Simulation summary

Formula  Symmetry  Theory  Remark  Result  measured
chalcopyrite copper indium telluride  -  vdW-DF3-opt2  -  compressional wave velocity v_p 3.48 km/s; S-wave velocity V_S 1.79 km/s; Debye temperature 189 K  longitudinal speed of sound = 3.516 km/s (polycrystal, 295 K, ultrasonic pulse-echo), transverse speed of sound = 1.85 km/s (at room temperature, by ultrasonic pulse-echo, on a polycrystal), Debye temperature = 191 K (calorimetric, low-temperature heat capacity)
calcium magnesium silicide  #62  revPBE+D3  -  compressional wave velocity v_p 7.03 km/s; S-wave velocity V_S 4.41 km/s; Debye temperature 518 K  -
amorphous Al49Si33B18 oxynitride with 39% N  -  r²SCAN+rVV10  a learned potential made the glass  P-wave velocity V_P 8.37 km/s; transverse sound speed c_T 4.66 km/s  -